{"compound": "Zn(NH3)CO3", "space_group": "Pna2_1", "system": "n-type conduction", "method": "r²SCAN with spin–orbit coupling", "peak thermoelectric power factor per relaxation time at 600 K [×10¹⁰ W/(m K² s)]": 9.1, "peak thermoelectric power factor per relaxation time at 900 K [×10¹⁰ W/(m K² s)]": 17}
{"compound": "Ag-Al compound Ag2Al", "space_group": "C2/m", "method": "r²SCAN", "remark": "without LO-TO splitting", "highest phonon wavenumber at q = 0 (without LO–TO splitting) [cm^-1]": 245}
{"compound": "Sc4TeSe5", "space_group": "C2", "system": "+3.6% uniaxial strain along [100]", "method": "PET-OMat-S (machine-learned potential)", "mean atomic volume [Å³ per atom]": 26}
{"compound": "V-Mo compound V5Mo2", "space_group": "C2/m", "method": "r²SCAN", "ε2^inter(0.5 eV)": 147, "ε2^inter(0.75 eV)": 61, "ε2^inter(1 eV)": 38, "ε2^inter(1.25 eV)": 30, "ε2^inter(1.5 eV)": 29, "ε2^inter(2 eV)": 28}
{"compound": "PbHfO3", "space_group": "R-3", "method": "HSE", "remark": "doubtful: it relaxed to a cell whose proportions differ from the given one's by over 8%", "computed VBM–CBM gap [eV]": 4.2, "experiment": "PbHfO3 (perovskite, Pbam): band gap = 3.4 eV (optical measurement)"}
{"compound": "SnGe12Si3", "space_group": "Pm", "system": "B substituting for Ge (site 9 of 12), 1 in 24", "method": "r²SCAN", "substitutional energy [eV]": 1.0}
{"compound": "ordered Ga0.75Al0.25As", "space_group": "P2_1", "system": "Zn-on-Ga substitution (ZnGa) (site 3 of 3), 1 in 12", "method": "MACE-MPA-0 (machine-learned potential)", "substitutional energy [eV]": 0.4}
{"compound": "InIrSe3 (indium iridium selenide)", "space_group": "R-3", "method": "r²SCAN+rVV10 and r²SCAN", "electron Fröhlich parameter αe": 0.338, "binding energy of the electron polaron [meV]": 4.5, "electron polaron effective mass [m_0]": 0.14, "Fröhlich polaron coupling constant for holes": 1.18, "hole polaron stabilization energy [meV]": 16, "mean polar LO phonon energy [meV]": 13}
{"compound": "HgCu2GeTe2Se2", "space_group": "C2", "method": "r²SCAN+rVV10", "occupied Se 4p band centre relative to EF [eV]": -3.85}
{"compound": "Pt2CuSn", "space_group": "Pmmn", "method": "r²SCAN", "lightness in the CIE L*a*b* color space": 76, "color coordinate a*": 2, "b* coordinate in CIELAB colour space": 6, "C* (CIELAB color)": 6}
{"compound": "Y-Pt-Cu compound Y2Pt5Cu5", "space_group": "Pmmm", "method": "r²SCAN", "Cu–Cu nearest-neighbor distance [Å]": 2.44, "dNN(Pt–Cu) [Å]": 2.53, "dNN(Y–Cu) [Å]": 2.94}
{"compound": "Mg2CdZnO4", "space_group": "P-4m2", "method": "PET-OMat-S+D3(BJ) (machine-learned potential)", "bulk modulus B0 [GPa]": 117}
{"compound": "MgAgGa3", "space_group": "P21/m", "method": "r²SCAN", "average atomic basin volume of magnesium from Bader analysis [Å3]": 7.0, "average atomic basin volume of silver from Bader analysis [Å3]": 23.3, "average atomic basin volume of gallium from Bader analysis [Å3]": 20.0}
{"compound": "calcium gluconate (C12H22CaO14)", "space_group": "C2", "method": "r²SCAN", "powder d_eff [pm/V]": 0.25, "max. d_SHG (all polarizations parallel) [pm/V]": 0.41, "Miller δ [pm/V]": 0.072}
{"compound": "Sc-Mg-Au compound ScMg2Au2", "space_group": "Pmmn", "method": "r²SCAN", "unscreened free-carrier plasma energy ħω_p [eV]": 4.17, "smallest eigenvalue of the unscreened plasma frequency tensor [eV]": 3.27, "lowest plasmon energy ħω_pl [eV]": 10.26, "plasmonic quality factor −ε1/ε2 at 633 nm": 0.50, "solar absorptance of an opaque sample [%]": 34, "visible light transmission (VLT) through a 10 nm film [%]": 32}
{"compound": "lutetium niobate (LuNbO4)", "space_group": "C2/m", "method": "r²SCAN", "E_f [eV/atom]": -3.3}
{"compound": "Ti-Cu compound Ti3Cu2", "space_group": "I4/mmm", "method": "r²SCAN", "density of states at the Fermi level [per eV per atom]": 1.11}
{"compound": "Ru2CuPtO8 (ruthenium copper platinum oxide)", "space_group": "Immm", "system": "-1.5% biaxial strain in the (100) plane", "method": "HSE", "computed VBM–CBM gap [eV]": 0.0}
{"compound": "alpha-ferric oxide", "method": "GGA-PBE", "length of lattice vector a [Å]": 5.007, "lattice parameter c [Å]": 13.869, "experiment": "a = 5.03, c = 13.76 Å (hematite, powder, natural mineral in iron ore, XRD Rietveld refinement)"}
{"compound": "BaSn2Sb2 (barium tin antimonide)", "space_group": "R-3m", "method": "r²SCAN", "magnetic moment per atom [μB/atom]": 0.0}
{"compound": "CdTlPS4", "space_group": "P2_1/m", "method": "r²SCAN+rVV10", "conduction-band effective mass [m_0]": 0.40}
{"compound": "AgPuBr6 (silver plutonium bromide)", "space_group": "C2/m", "method": "r²SCAN+rVV10", "hole effective mass mh* at 2° to the [101] axis [m_0]": 0.78, "hole effective mass mh* at 2° to the [10−1] axis [m_0]": 10, "mh* (∥ b) [m_0]": 28}
{"compound": "Ti-V-Ir compound Ti2VIr3", "space_group": "Pmmm", "method": "r²SCAN", "electric field gradient Vzz at Ti [×10²¹ V/m²]": -0.90, "(Vxx − Vyy)/Vzz at the Ti site": 0.47, "magnitude of e²qQ/h at the Ti site [MHz]": 5.40, "highest ν_NQR(Ti) [MHz]": 1.13, "electric field gradient Vzz at V [×10²¹ V/m²]": 1.16, "(Vxx − Vyy)/Vzz at the V site": 0.66}
{"compound": "Li2NiO2", "space_group": "P-3m1", "method": "r²SCAN+U", "E_f [eV/atom]": -1.7}
{"compound": "Ti3NbAl2N2 (titanium niobium aluminum nitride)", "space_group": "P3m1", "method": "r²SCAN+SOC", "computed VBM–CBM gap [eV]": 0.0}
{"compound": "Nb5W4Rh", "space_group": "P4/mmm", "method": "r²SCAN", "density of states at the Fermi level [per eV per atom]": 0.57}
{"compound": "W3NiGa2C", "space_group": "Fd-3m", "system": "(211) surface, no spin", "method": "GGA-PBEsol", "surface formation energy [J/m2]": 2.5}
{"compound": "Y7Cu16TaO32 (yttrium copper tantalum oxide)", "space_group": "C2", "method": "r²SCAN+U", "mass per unit volume [g/cm^3]": 6.45, "energy relative to the most stable decomposition products [meV per atom]": 22}
{"compound": "wilhelmkleinite (ZnFe2As2O10H2)", "method": "r²SCAN+U shifted to the HSE06 gap", "energy at which direct absorption first reaches 1 per micrometre [eV]": 4.19, "computed absorption onset energy minus bandgap [eV]": 0.04, "energy at which direct absorption first reaches 10 per micrometre [eV]": 4.29, "direct optical absorption coefficient α at λ = 589 nm [per μm]": 0.00, "ideal solar conversion efficiency of a 0.5 micron thick PV cell without phonon-assisted absorption [%]": 0.0}
{"compound": "tetragonal scheelite bismuth vanadate", "method": "HSE06+D3", "mean atomic volume [Å³ per atom]": 12, "experiment": "BiVO4 (Pbcn): volume = 13.51 Å³/atom (diffraction)"}
{"compound": "Sc-Rh-Zn compound Sc4RhZn", "space_group": "F-43m", "method": "r²SCAN", "average atomic basin volume of scandium from Bader analysis [Å3]": 14.6, "average atomic basin volume of rhodium from Bader analysis [Å3]": 32.2, "average atomic basin volume of zinc from Bader analysis [Å3]": 27.5}
{"compound": "Cs2UCd2As4 (cesium uranium cadmium arsenide)", "space_group": "C2/m", "method": "r²SCAN+rVV10", "energy above the convex hull [meV per atom]": 72, "E_coh per atom [eV/atom]": 3.09, "mass per unit volume [g/cm^3]": 6.31, "spin-orbit-corrected formation energy per atom [eV/atom]": -0.613}